Simulation summary

formula, space group, system, theory, remark, highest Γ-point phonon frequency [cm-1], experimental value
hexagonal Mn2N (dimanganese nitride), P63/mmc, -, PET-OMat-S (machine-learned potential), without LO-TO splitting, 566, -
cubic zinc selenide, -, -, HSE06, without LO-TO splitting, 202, "highest zone-centre phonon 205 cm⁻¹ (zinc blende, powder, 300 K, Raman scattering)"
rhombohedral Al4N2PAs, R3m, -, MACE-MPA-0 (machine-learned potential), without LO-TO splitting, 651, -
tetragonal KNaCdTe2 (potassium sodium cadmium telluride), I-4m2, -, LDA, without LO-TO splitting, 220, -
MnCu5, Cmmm, -, PBEsol, without LO-TO splitting, 261, -
cubic ScAgCuMg intermetallic, F-43m, -, PBEsol, without LO-TO splitting, 258, -
trigonal CaMg5P4 (calcium magnesium phosphide), P-3m1, "+2.4% biaxial strain in (0001), no Poisson relaxation", HSE06, without LO-TO splitting, 348, -
monoclinic NaOH (sodium hydroxide), P21/m, -, r²SCAN+rVV10, has imaginary modes; without LO-TO splitting, 3776, -
CaBe2Ge2-type LaNi2As2, -, -, r²SCAN, without LO-TO splitting, 247, -
HfV3S3Se5, P3m1, -, r²SCAN+D3(BJ), without LO-TO splitting, 350, -
cubic InRhPdZn intermetallic, F-43m, keeping the CdRhPdZn lattice, r²SCAN, without LO-TO splitting, 194, -
trigonal Hf3Zr2S6Se4, P3m1, under 2 GPa, r²SCAN+D3(BJ), without LO-TO splitting, 353, -